formula  space group  case  method  remark  result  measured
Na3AlAs2  Ibam  valence-band holes  HSE06 with spin–orbit coupling  -  thermoelectric power (TEP) at 300 K with doping of 1e+18 per cubic centimetre 642 μV/K; thermoelectric power (TEP) at 300 K with doping of 1e+19 per cubic centimetre 444 μV/K; thermoelectric power (TEP) at 300 K with doping of 1e+20 per cubic centimetre 255 μV/K; thermoelectric power (TEP) at 300 K with doping of 1e+21 per cubic centimetre 93 μV/K  -
hexagonal Sm (0001) on monoclinic ZrSe3 (001)  -  -  r²SCAN+rVV10 with HSE06 band edges  this method failed a lab check: a barrier's change between two metals on one substrate; 4f levels left out  ΦBn 0.12 eV; ΦBp 0.83 eV  -
L12-ordered CrPt3  -  -  vdW-DF-cx  -  second-order elastic constant C12 213.3 GPa; second-order elastic constant C44 137.6 GPa; highest spin moment of any atom 2.797 μ_B; νH 0.318; longitudinal sound velocity vl (polycrystalline) 4.759 km/s; isotropic aggregate VS 2.459 km/s  ordered moment 2.22 μB (for Cr, 300 K, ordered alloy)
U2Co3Si  P63/mmc  -  DFT-r2SCAN  -  crystallographic density Dx 13.39 g/cm^3; signed distance to the hull of all other phases (positive above) -60 meV per atom; cohesive energy per atom 5.35 eV per atom; electronic DOS g(EF) 0.83 per eV per atom  -
Rh3Zn2Ga  P-3m1  -  DFT-r2SCAN  -  Vzz at the Ga nucleus -0.26 ×10²¹ V/m²; quadrupole asymmetry parameter for gallium 0.00; magnitude of e²qQ/h at the Ga site 1.07 MHz; highest pure quadrupole resonance frequency of gallium 0.534 MHz  -
NaBiO2  C2/c  -  DFT-r2SCAN  -  r2SCAN high-frequency relative permittivity 4.76  -
Gd3O(CO3)3(OH)  R3  -  an estimate of Ce³⁺'s light (PBEsol ΔSCF and a learned potential's force constants)  -  estimated Stokes shift of the Ce³⁺ emission 0.67 eV; estimated FWHM of each of the two Ce³⁺ emission bands at 300 K 333 meV  -
Fe7Al12  P-1  (010) surface, Al termination above Fe  DFT-r2SCAN  -  WF 4.40 eV  -
NaPd2Pb  Fm-3m  (111) surface  r²SCAN+rVV10  -  WF 2.65 eV  -
tetragonal SrWO4 (001)/tetragonal SnO (001) interface  -  -  r²SCAN+rVV10  -  separation work 0.450 J/m2; smallest cross-interface atomic separation 3.19 Å; interfacial dipole 0.0959 eV  -
ZnHfN2  I-42d  -  DFT-PBEsol  -  softest optical mode frequency at q = 0 (negative if unstable) 129.4 cm-1; mean high-frequency relative permittivity 6.830; long-wavelength index of refraction (isotropic average) 2.613; birefringence (ne − no) 0.059  -
hcp Ag  P63/mmc  +0.75% shear strain between [11-20] and [0001]  DFT-PBEsol  without LO-TO splitting  highest optical phonon frequency at Γ 173 cm-1  -